[r²SCAN] Ga2Ir3Ti2 in No. 166: EFG tensor eigenvalue Vzz for Ti = 6.22 ×10²¹ V/m², Ti-site field-gradient asymmetry parameter = 0.00, abs(CQ) for Ti = 37.1 MHz, highest NQR transition frequency for Ti = 7.96 MHz, EFG tensor eigenvalue Vzz for Ga = -7.06 ×10²¹ V/m², Ga-site field-gradient asymmetry parameter = 0.00
[r2SCAN+rVV10] C6H10Cu4I4N8S2 in No. 2: energy above the convex hull = 287 meV/atom, atomisation energy per atom = 4.01 eV/atom, ρ = 3.47 g cm⁻³, formation energy per atom including spin-orbit coupling = 0.007 eV/atom
[r²SCAN] Co4InLa8 in No. 12: shear modulus of elasticity = 14.0 GPa, modulus of elasticity = 37.5 GPa, negative ratio of transverse to axial strain = 0.34, ρ = 6.72 g cm⁻³, bulk modulus under hydrostatic loading = 38.7 GPa, elastic anisotropy index Aᵁ = 0.99
[r²SCAN] IrSn on β-Ga2O3(100): areal energy density of the interface = 1.21 J/m2
[r²SCAN] hessite (Ag2Te): bulk-to-shear modulus ratio = 3.71, longitudinal wave velocity = 3.08 km/s, transverse sound velocity = 1.37 km/s, average speed of sound = 1.55 km/s, Debye temp. = 162 K, κ_min = 0.40 W/m·K; vs measured: mean speed of sound 1.36 km/s (polycrystal, 98% dense, average of measured longitudinal and transverse speeds), Debye temperature 150 K (α, monoclinic, 80 K)
[r2SCAN+rVV10] Ba2Rh2Sb in No. 15: ε1 at 633 nm = 3.6, imaginary dielectric function ε2(633 nm) = 18
[r²SCAN] Ba2F18Mg7 in No. 2: stiffness matrix element C45 = 1.9 GPa, stiffness matrix element C46 = -1.0 GPa, stiffness matrix element C56 = 2.0 GPa
[r²SCAN] InRh8Y3 in No. 160: average Bader volume per Y atom = 14.3 Å^3, average Bader volume per Rh atom = 18.3 Å^3, average Bader volume per In atom = 18.2 Å^3
[HSE06] Al5As3S3 in No. 25, S on the Al site (S_Al), Wyckoff site 1a, x = 0, y = 0, z = 0: (2+/+) level relative to the valence band maximum = 0.07 eV, (2+/+) level's depth below the conduction band minimum = 2.24 eV, (+/0) level relative to the valence band maximum = 0.68 eV, (+/0) level's depth below the conduction band minimum = 1.62 eV, (0/-) level relative to the valence band maximum = 1.25 eV, (0/-) level's depth below the conduction band minimum = 1.05 eV
[r²SCAN] RbK2H2F in I4/mmm, +0.75% biaxial strain in the (001) plane: lowest zone-centre optic mode frequency (negative when imaginary) = 59.32 cm⁻¹, mean high-frequency relative permittivity = 2.384, polarization-averaged long-wavelength refractive index = 1.544, birefringence (ne − no) = 0.003
[r²SCAN] LuO4Os in No. 2: energy above the convex hull = 0.0 meV/atom, atomisation energy per atom = 6.27 eV/atom, ρ = 10.07 g cm⁻³, formation energy per atom including spin-orbit coupling = -2.307 eV/atom
[BEEF-vdW] HfS2Te2W in No. 156: V/N = 25.1 A^3/atom